Computed values

When LiNSr in P4_2/mmc, #131 is calculated with r2SCAN+SOC (remark: The undoped crystal's own electrons and holes change the coefficient by 10 μV/K or more up to 10¹⁸ per cm³ at 600 K and up to 10¹⁹ at 900 K, and the second set's often at heavier doping and lower temperature too. Those values, of which some even have their sign reversed, hang on the gap, and on giving electrons and holes the same relaxation time. r2SCAN usually makes a gap too narrow. HSE06 gives these bands a gap of 1.14 eV), the Seebeck coefficient α at 600 K without doping is -398 uV/K and the Seebeck coefficient α at 900 K without doping is -286 uV/K.
We ran r2SCAN+SOC on Co5Pd in Cmmm, #65 and found that its magnetocrystalline anisotropy (MCA) is 0.071 meV per magnetic atom, its hardness parameter κ is 0.62, its upper bound on (BH)_max is 529 kJ/m³ and its spin magnetisation is 1.63 T.
When conduction electrons in Th3P4 (thorium(IV) phosphide) in I-43d, #220 is calculated with HSE06+SOC, the absolute Seebeck coefficient S(T = 900 K) at doping level N = 1e+18 cm⁻³ is -140 uV/K, the absolute Seebeck coefficient S(T = 900 K) at doping level N = 1e+19 cm⁻³ is -275 uV/K, the absolute Seebeck coefficient S(T = 900 K) at doping level N = 1e+20 cm⁻³ is -170 uV/K and the absolute Seebeck coefficient S(T = 900 K) at doping level N = 1e+21 cm⁻³ is -81 uV/K.
When rock-salt indium phosphide is calculated with PBEsol, the cell volume per atom is 20.3 Å^3/atom. Experiment gives InP (F-43m) a volume of 25.27 Å³/atom (diffraction).
When NiAs-type magnesium telluride in P6_3/mmc, #194 (+1% biaxial strain in the (0001) plane) is calculated with HSE06, the calculated lowest direct bandgap is 2.451 eV. Experimentally, unstrained MgTe (zincblende, F-43m) has a band gap of 3.4 eV (direct, low temperature).
When BaHfS4Sr in P2_1/m, #11 is calculated with MS1 (remark: doubtful: it includes the strain energy of another functional's geometry), the heat of formation is -2.00 eV per atom.
When Au2Hg2InLa3Pd in Amm2, #38 is calculated with r2SCAN, the lanthanum 5d density of states at the Fermi energy per eV per lanthanum atom is 0.99, the lanthanum 4f density of states at the Fermi energy per eV per lanthanum atom is 0.13, the palladium 4d density of states at the Fermi energy per eV per palladium atom is 0.18, the gold 5d density of states at the Fermi energy per eV per gold atom is 0.052, the mercury 5d density of states at the Fermi energy per eV per mercury atom is 0.017 and the indium 5s density of states at the Fermi energy per eV per indium atom is 0.054.
When CoHg11Mg4S16(110) surface in I-42m, #121 is calculated with r2SCAN+rVV10, the surface energy is 0.47 J m-2.
When Mo3Ti in Immm, #71 is calculated with HSE06, the wavenumber of the lowest-lying optical phonon at the Brillouin zone centre (negative if imaginary) is 187.0 cm^-1.
When O4RhSb in Imma, #74 is calculated with r2SCAN, the number of 2p electrons per oxygen atom in filled states is 4.9 and the DOS-weighted average of E − E_VBM over occupied O 2p states is -4.04 eV.
We ran r2SCAN+rVV10 on CaNbRbS4 in P2_1/m, #11 and found that its distance to the convex hull is 41 meV/atom, its cohesive energy is 4.76 eV per atom and its D_calc is 2.94 g/cm^3.
We ran r2SCAN+rVV10 on La4P3Se in Cmmm and found that its bare intraband plasma frequency ħω_p is 3.38 eV, its lowest plasmon frequency is 1.08 eV, its width of the transparency window above the plasmon is 0.38 eV, its solar absorptivity of the opaque material is 67 %, its daylight transmittance of a 10 nm film is 52 % and its hyperbolic bandwidth is 0.00 eV.
When Mo2Ta in Fd-3m, #227 is calculated with SOGGA, the wavenumber of the lowest-lying optical phonon at the Brillouin zone centre (negative if imaginary) is 112.3 cm^-1.
When S2Sc4Se in R-3m, #166 is calculated with r2SCAN, the shortest Sc–S bond length is 2.55 Å and the shortest Sc–Se bond length is 2.75 Å.
We ran r2SCAN on K2O8Ru3 in C2/m, #12 and found that its electron density-of-states effective mass is 9.1 m_e, its effective density of states for electrons at T = 300 K is 6.8e+20 per cm³, its ΔE to next CB (same spin) is 0.01 eV, its effective mass of a hole (m*_h) is 5.6 m_e, its effective hole mass for density of states calculations is 9.6 m_e and its effective density of states in the valence band at 300 K is 7.4e+20 per cm³.
When Ca2B2O5 in P-1 is calculated with HSE06, the calculated energy gap is 6.53 eV.